Computed values

Compound & Space group & System & Method & Remark & Result \\
\hline
SrLaGaO₄ & I4mm & N-for-O substitution, site 4b, x/a = 0, y/b = 0.5, z/c = 0.15 & DD-RSH-CAM & further charges may be stable & transition level above valence band (+3/+2) 2.13 eV; transition level below conduction band (+3/+2) 3.80 eV; transition level above valence band (+2/+1) 2.39 eV; transition level below conduction band (+2/+1) 3.54 eV; transition level above valence band (+1/0) 2.50 eV; transition level below conduction band (+1/0) 3.42 eV \\
MgZr3O & Pm-3m & - & DFT-r2SCAN & - & shear modulus 24 GPa; Young's modulus 68 GPa \\
ordered Mg₀.₈Zn₀.₂S & R3m & - & DFT-HSE06 & - & calculated least direct gap 3.90 eV; density 2.42 g/cm³; energy above competing phases 23 meV/atom \\
Mg₄NiPt₃ & I4/mmm & - & DFT-r2SCAN & - & unscreened plasma energy of free electrons 6.51 eV; least unscreened plasma energy over polarisations 5.45 eV; lowest plasmon 15.58 eV; plasmonic quality −ε1/ε2 at 633 nm 0.72; sunlight absorbed by an opaque piece 28 %; daylight through a 10 nm film 28 % \\
Na3Pu3TeS8 & R-3m & - & DFT-r2SCAN & - & nearest neighbours (Te–S) 2.68 Å; nearest neighbours (Pu–S) 2.80 Å; nearest neighbours (Na–S) 2.93 Å \\
CH3N3O2Se & P-1 & - & DFT (LDA) & - & volume 10.8 Å³/atom \\
TiPN3 & Amm2 & at 300 K & DFT-r2SCAN & - & frequency below which heat is carried in 100 nm grains (50%) 175 cm-1; frequency below which heat is carried in 100 nm grains (90%) 434 cm-1 \\
AgCd₂AlSe₄ & I-42m & - & DFT-r2SCAN & - & lowest optical phonon at the zone centre (negative if imaginary) 33.78 cm⁻¹; mean lattice thermal conductivity at 300 K 2.062 W/(m K); lattice thermal conductivity across the c axis at 300 K 2.066 W/(m K); lattice thermal conductivity along the c axis at 300 K 2.054 W/(m K); mean lattice thermal conductivity at 300 K with a single isotope of each element 2.072 W/(m K) \\
Pb5Zr4TiO15 & Cm & - & DFT-r2SCAN & signs depend on the cell's orientation & electrons' part of the Pockels coefficient (r11) 0.86 pm/V; electrons' part of the Pockels coefficient (r53) 0.66 pm/V; electrons' part of the Pockels coefficient (r33) -0.24 pm/V; electrons' part of the Pockels coefficient (r42) -0.36 pm/V; electrons' part of the Pockels coefficient (r23) -0.36 pm/V; electrons' part of the Pockels coefficient (r31) 0.63 pm/V \\
CrGeO₃ & Pmma & ferromagnetic & DFT-HSE06 & doubtful: it includes the strain energy of another functional's geometry & formation energy -1.75 eV/atom \\
NaUO₂(AsO₄) & P-1 & - & DFT-HSE06 & - & calculated least direct gap 4.38 eV; calculated band gap with spin-orbit coupling 4.14 eV; calculated least direct gap with spin-orbit coupling 4.15 eV \\
Ba₂LaTaO₆ & R-3 & - & LDA (VWN) & - & calculated smallest direct gap 3.709 eV \\
ordered ZnSiAs₀.₅P₁.₅ & C2 & CB electrons & r2SCAN + SOC & - & highest power factor over relaxation time (300 K) 10 ×10¹⁰ W/(m K² s); highest power factor over relaxation time (600 K) 27 ×10¹⁰ W/(m K² s); highest power factor over relaxation time (900 K) 52 ×10¹⁰ W/(m K² s) \\
C₂₀H₂₂N₄O₆S₂ & P-1 & - & r2SCAN+rVV10 & - & energy above hull 259 meV/atom; cohesive energy 4.80 eV/atom; density 1.50 g/cm³ \\
sulvanite-type Cu₃TaTe₄ & - & - & r2SCAN+rVV10 & - & highest phonon frequency 228 cm-1; highest longitudinal phonon frequency at gamma 228 cm-1; mean phonon frequency 132 cm-1; Debye temperature of the mean phonon frequency 253 K; widest phonon gap 28 cm-1; zero point energy 24.5 meV/atom \\
Ba₄W₃TeO₁₆ & P-4 & - & DFT-r2SCAN & - & net magnetic moment 0.00 μB/atom \\
Mg₂IrZn₆ & P4₂/mnm & - & DFT-r2SCAN & - & interband ε2 (0.5 eV) 103; interband ε2 (0.75 eV) 59; interband ε2 (1 eV) 39; interband ε2 (1.25 eV) 38; interband ε2 (1.5 eV) 34; interband ε2 (2 eV) 21 \\
CaSnO3 & R-3 & +1% biaxial strain in the (0001) plane & DFT-r2SCAN & - & energy relative to the unstrained cell 2.568 meV/atom; mean in-plane stress, positive in tension 3.053 GPa \\
SmPdTl & P-62m & - & DFT-r2SCAN & - & superconducting gap without 4f moments 0.10 meV; London penetration depth without 4f moments 71 nm; coherence length without 4f moments 570 nm; Sommerfeld coefficient with phonon enhancement 6.6 mJ/(K² mol of formula units); states of both spins at Fermi level 0.62 per eV per atom; plasma energy 3.4 eV \\
ScZr₃Al₈ & P3m1 & - & DFT-r2SCAN & - & plasma frequency 2.42 eV; rms Fermi velocity 2.97 ×10⁵ m/s; resistivity times mean free path 27.0 ×10⁻¹⁶ Ω m²; lowest plasma frequency 2.42 eV; highest plasma frequency 2.43 eV; resistivity times mean free path along best axis 25.9 ×10⁻¹⁶ Ω m² \\
Sb₆S₄Se₂Te₃ & Cm & 2D form, 2-layer & r2SCAN+D3(BJ) & - & cleavage energy 0.31 J/m2 \\
polar orthorhombic HfO₂ & Pca2₁ & hafnium–oxygen divacancy & DFT-HSE06 & the host may rearrange around v_Hf–v_O(0); v_Hf can rearrange into a lower defect & binding energy (positive if they attract) (v_Hf(-2) + v_O(+2) → v_Hf–v_O(0)) 2.23 eV \\
Tm₅Ru₂O₁₂ & C2/m & - & r2SCAN shifted to the HSE06 gap & - & refractive index at 589 nm (along c) 2.19; refractive index at 589 nm (perpendicular to the bc plane) 2.45; refractive index at 589 nm (along b) 2.69 \\
C₁₁H₁₇NSe₃ & P1 & - & HSE06+D3 & doubtful: the cell isn't fully relaxed & mean electron effective mass 3.72 m_e \\
LaCuSe2 & P21/c & interstitial Cu, in the growth that favours it most & r2SCAN with HSE06 band edges & - & formation energy with Fermi level in mid gap 0.76 eV \\
ScFeB4 & Pbam & - & DFT-r2SCAN & - & mean interband ε2 from 800 to 2500 nm 26 \\
LiMg2InSe4 & Pmn21 & N on Se's site, site 2a at 0 0.83 0.12 & DFT-HSE06 & - & transition level above valence band (0/-1) 0.99 eV; transition level below conduction band (0/-1) 2.12 eV \\
BiScO₃ & P2₁/c & - & DFT-HSE06 & - & calculated band gap 3.85 eV \\
MgCN₂ & R-3m & - & a hybrid's calculation of manganese's light (HSE06 ΔSCF on r2SCAN+U's structure, scaled to measurement) & - & energy of Mn²⁺'s emission 1.694 eV \\
Y₂TaPt₃Si₄ & P-4m2 & - & DFT-r2SCAN & - & nearest neighbours (Pt–Si) 2.40 Å; nearest neighbours (Ta–Si) 2.56 Å; nearest neighbours (Y–Si) 3.16 Å \\
YO & Fm-3m & - & r2SCAN+rVV10 & - & formation energy -3.07 eV/atom \\
β-FeMoO4 & C2/m & - & r2SCAN+U & - & electrons per atom (filled shells, Fe 3d) 6.1; band centre from the valence band top (filled shells, Fe 3d) -3.55 eV; electrons per atom (filled shells, Mo 4d) 3.4; band centre from the valence band top (filled shells, Mo 4d) -5.78 eV; electrons per atom (filled shells, O 2p) 4.9; band centre from the valence band top (filled shells, O 2p) -4.32 eV \\